First-principles data

Ta3Nb3Ir2 (space group R32) by MACE-MPA-0 (machine-learned potential) => formation enthalpy -0.43 eV atom⁻¹
CaGa2 (space group Imma) by DFT (r2SCAN) => formation enthalpy -0.58 eV atom⁻¹; vs experimental value: CaGa2 (P63/mmc): formation enthalpy -116 kJ/mol (at 298 K, by liquid-gallium solution calorimetry)
A15 Zr3Hg by DFT (r2SCAN) => imaginary dielectric function ε_2 (interband only) at 0.5 eV 58, imaginary dielectric function ε_2 (interband only) at 0.75 eV 87, imaginary dielectric function ε_2 (interband only) at 1 eV 62, imaginary dielectric function ε_2 (interband only) at 1.25 eV 44, imaginary dielectric function ε_2 (interband only) at 1.5 eV 46, imaginary dielectric function ε_2 (interband only) at 2 eV 21
YTe2 (space group C2/m) by DFT (r2SCAN) => total magnetic moment per atom 0.00 Bohr magnetons per atom
Mg4ZnSe5 (space group R3m), missing magnesium atom, 3a site (0, 0, 0.4), most favorable growth conditions for the defect by r²SCAN+rVV10 with HSE06 band edges => defect formation energy E^f for a mid-gap Fermi level 1.67 eV
Y3Ir2 (space group R-3) by DFT (r2SCAN) => average Y Bader charge 1.57 e, average Ir Bader charge -2.35 e
La4CuZn (space group P4/mmm) by DFT-PBEsol => shear modulus (VRH average) 21.02 GPa, VRH Young's modulus 50.73 GPa, single-crystal elastic constant C11 69.36 GPa, single-crystal elastic constant C12 21.06 GPa, single-crystal elastic constant C13 16.85 GPa, single-crystal elastic constant C33 31.59 GPa
Bi4Te3Se3 (space group Cm) by HSE06+SOC => Seebeck coeff. (intrinsic, 3rd most conductive direction, 300 K) 268 uV/K, Seebeck coeff. (intrinsic, 3rd most conductive direction, 600 K) 272 uV/K, Seebeck coeff. (intrinsic, 3rd most conductive direction, 900 K) 252 uV/K
Ni2Ge (space group Pnma) by DFT (r2SCAN) => unscreened free-electron (Drude) plasma energy 4.19 eV, lowest principal unscreened plasma frequency 4.01 eV, first (lowest) plasmon energy 20.31 eV, plasmonic quality factor −ε_1/ε_2 at 633 nm 0.09, total solar absorptance of an opaque surface 43 %, fraction of daylight transmitted by a 10-nm-thick film 29 %
V2AlN (space group P63/mmc) by DFT (r2SCAN) => formation enthalpy -0.90 eV atom⁻¹
Zn3TeSe2 (space group Cc) by hybrid DFT (HSE06) => minimum vertical separation between the two lowest conduction bands near the CBM (HSE06, up to 5 eV) 0.86 eV
Al3BC3 (space group P6_3cm), 600 K by DFT (r2SCAN) => lattice component of thermal conductivity (κ_l) 20 W/(m·K), κ_L (isotopically pure) 20 W/(m·K), lattice thermal conductivity at a crystallite size of 100 nm 10 W/(m·K), lattice heat diffusivity 6.3 mm²/s, constant-volume volumetric heat capacity ρc_v 3.10 MJ/(m³ K), heat-capacity-weighted anharmonic linewidth-to-frequency ratio in percent 2.0